Computed values

Within r2SCAN, Li$_{3}$Ga(BO$_{3}$)$_{2}$ [P$\bar{1}$] is found to have a mean phonon frequency (Li) of 428 cm-1, a mean phonon frequency (Ga) of 248 cm-1, a mean phonon frequency (B) of 896 cm-1 and a mean phonon frequency (O) of 508 cm-1.

Within r2SCAN+rVV10, YAgTeSe [Cmm2] is found to have a mean phonon frequency (Ag) of 67 cm-1, a mean phonon frequency (Y) of 130 cm-1, a mean phonon frequency (Te) of 108 cm-1 and a mean phonon frequency (Se) of 130 cm-1.

cuprous sulfate [Fddd] was studied in r2SCAN+rVV10, where its mean phonon frequency (Cu) equals 145 cm-1, its mean phonon frequency (S) equals 669 cm-1 and its mean phonon frequency (O) equals 510 cm-1.

Within r2SCAN, Gd$_{3}$Cu$_{3}$Sb$_{4}$ [I$\bar{4}$3d] is found to have a mean phonon frequency of 123 cm-1, a Debye temperature of the mean phonon frequency of 236 K, a widest phonon gap of 7 cm-1, a zero point energy of 22.8 meV/atom and an isochoric specific heat at 298 K of 0.210 J/(g K).

Within r2SCAN, NdBi2O4Br [P4/mmm] is found to have a mean phonon frequency (Nd) of 141 cm-1, a mean phonon frequency (Bi) of 110 cm-1, a mean phonon frequency (O) of 379 cm-1 and a mean phonon frequency (Br) of 79 cm-1.

Within r2SCAN, CuGa5S8 [P-42m] is found to have a mean phonon frequency (Cu) of 117 cm-1, a mean phonon frequency (Ga) of 180 cm-1 and a mean phonon frequency (S) of 269 cm-1.

In$_{2}$GeSe [I$\bar{4}$2d] was studied in r2SCAN+rVV10, where its mean phonon frequency (In) equals 111 cm-1, its mean phonon frequency (Ge) equals 176 cm-1 and its mean phonon frequency (Se) equals 135 cm-1.

Experiment gives RuO2 (P42/mnm) a Debye temperature of 650 K (calorimetric, heat capacity at 0.54-10 K). Within r2SCAN, pyrite-type ruthenium(IV) oxide is found to have a mean phonon frequency of 424 cm-1, a Debye temperature of the mean phonon frequency of 814 K, a widest phonon gap of 26 cm-1, a zero point energy of 78.9 meV/atom and an isochoric specific heat at 298 K of 0.395 J/(g K).

TlGeI$_{3}$ [Pnma] was studied in r2SCAN+rVV10, where its mean phonon frequency (Tl) equals 33 cm-1, its mean phonon frequency (Ge) equals 99 cm-1 and its mean phonon frequency (I) equals 69 cm-1.

β-lithium nitridoborate was studied in r2SCAN, where its mean phonon frequency (Li) equals 395 cm-1, its mean phonon frequency (B) equals 793 cm-1 and its mean phonon frequency (N) equals 519 cm-1.

Ba$_{3}$AlO$_{4}$ [Pnma] was studied in r2SCAN, where its mean phonon frequency (Ba) equals 96 cm-1, its mean phonon frequency (Al) equals 485 cm-1 and its mean phonon frequency (O) equals 349 cm-1.

Tl$_{2}$CdSnS$_{4}$ [I$\bar{4}$2m] was studied in r2SCAN+rVV10, where its mean phonon frequency (Tl) equals 42 cm-1, its mean phonon frequency (Cd) equals 93 cm-1, its mean phonon frequency (Sn) equals 143 cm-1 and its mean phonon frequency (S) equals 213 cm-1.

RbBe$_{2}$PH$_{2}$ [Cmcm] was studied in r2SCAN, where its mean phonon frequency (Rb) equals 71 cm-1, its mean phonon frequency (Be) equals 511 cm-1, its mean phonon frequency (P) equals 267 cm-1 and its mean phonon frequency (H) equals 1105 cm-1.

MnCoRhGe [F$\bar{4}$3m] was studied in r2SCAN, where its mean phonon frequency (Mn) equals 231 cm-1, its mean phonon frequency (Co) equals 190 cm-1, its mean phonon frequency (Rh) equals 166 cm-1 and its mean phonon frequency (Ge) equals 179 cm-1.

Ba$_{3}$ZnTiWO$_{9}$ [P6$_{3}$mc] was studied in r2SCAN, where its mean phonon frequency (Ba) equals 99 cm-1, its mean phonon frequency (Zn) equals 163 cm-1, its mean phonon frequency (Ti) equals 343 cm-1, its mean phonon frequency (W) equals 187 cm-1 and its mean phonon frequency (O) equals 399 cm-1.

SrLa$_{3}$Mn$_{3}$CrO$_{12}$ [R3] was studied in r2SCAN+U, where its mean phonon frequency (Sr) equals 136 cm-1, its mean phonon frequency (La) equals 125 cm-1, its mean phonon frequency (Mn) equals 313 cm-1, its mean phonon frequency (Cr) equals 321 cm-1 and its mean phonon frequency (O) equals 381 cm-1.

La2MnVO6 [P21/c] was studied in r2SCAN+U, where its mean phonon frequency (La) equals 123 cm-1, its mean phonon frequency (Mn) equals 216 cm-1, its mean phonon frequency (V) equals 305 cm-1 and its mean phonon frequency (O) equals 365 cm-1.

Within r2SCAN, LiH3As2O7 [C2/m] is found to have a mean phonon frequency (Li) of 367 cm-1, a mean phonon frequency (H) of 1640 cm-1, a mean phonon frequency (As) of 316 cm-1 and a mean phonon frequency (O) of 485 cm-1.

Tl3BSe3 [P21/m] was studied in r2SCAN+rVV10, where its mean phonon frequency (Tl) equals 42 cm-1, its mean phonon frequency (B) equals 565 cm-1 and its mean phonon frequency (Se) equals 119 cm-1.

NiInCr$_{4}$Se$_{8}$ [F$\bar{4}$3m] was studied in r2SCAN, where its mean phonon frequency equals 173 cm-1, its Debye temperature of the mean phonon frequency equals 333 K, its widest phonon gap equals 0 cm-1, its zero point energy equals 32.3 meV/atom and its isochoric specific heat at 298 K equals 0.323 J/(g K).

In experiments on CdO (Fm-3m), the Debye temperature is 450 K. Within r2SCAN, CdO [I4/mcm] is found to have a mean phonon frequency of 240 cm-1, a Debye temperature of the mean phonon frequency of 461 K, a widest phonon gap of 0 cm-1, a zero point energy of 44.7 meV/atom and an isochoric specific heat at 298 K of 0.339 J/(g K).

Within r2SCAN, L12 TiPt3 [Pm-3m] is found to have a mean phonon frequency (Ti) of 197 cm-1 and a mean phonon frequency (Pt) of 120 cm-1.

Within r2SCAN, BaTaSbO6 [P-31c] is found to have a mean phonon frequency (Ba) of 88 cm-1, a mean phonon frequency (Ta) of 170 cm-1, a mean phonon frequency (Sb) of 236 cm-1 and a mean phonon frequency (O) of 450 cm-1.

C7H5N [Pc] was studied in r2SCAN+rVV10, where its mean phonon frequency (C) equals 804 cm-1, its mean phonon frequency (H) equals 1626 cm-1 and its mean phonon frequency (N) equals 681 cm-1.